Calculated properties

Within r²SCAN, Sc4GeTe3 (Cmmm, No. 65) is found to have a T_c (μ* = 0.10) of 0.00 K and a T_c (μ* = 0.16) of 0.00 K.

Within r²SCAN, Pd2B (Pnnm, No. 58) is found to have an ω_p of 5.8 eV, an rms electron speed at E_F of 0.79 ×10⁶ m/s, a logarithmic average phonon frequency ω_log of 14 meV, an α²F(ω)/ω-weighted RMS phonon energy of 27 meV, an Eliashberg function moment 2∫ω α²F(ω) dω of 250 meV² and a phonon energy at which the cumulative electron-phonon coupling λ(ω) reaches half its total of 11 meV.

The (100) facet of Co2NiB (I-4, No. 82) (8.4 Å thick layer) was studied in HISS, where its vacuum work function equals 4.41 eV.

Ag2CuAu9 (C2/m, No. 12) was studied in mBEEF, where its density of states within about 0.4 eV of the Fermi energy equals 0.262 states/eV per atom.

CuMnO2 (C2/m, No. 12) was studied in GGA-PBEsol, where its computed band gap equals 0.46 eV.

Within MACE-MPA-0 (machine-learned potential), Sc2O3 (R-3c, No. 167) is found to have a V/N of 12.0 Å^3/atom. In experiments on Sc2O3 (Ia-3), the volume is 11.92 Å³/atom (diffraction).

NaCaSb (P-62m, No. 189) was studied in r²SCAN+rVV10 shifted to the HSE06 gap, where its n_⊥c (λ = 589 nm) equals 3.66 and its index of refraction along c at a wavelength of 589 nm equals 4.06.

Within HSE, Cu3Zn3Te2O12 (I213, No. 199) is found to have a largest sphere-integrated Cu moment magnitude of 0.76 μ_B.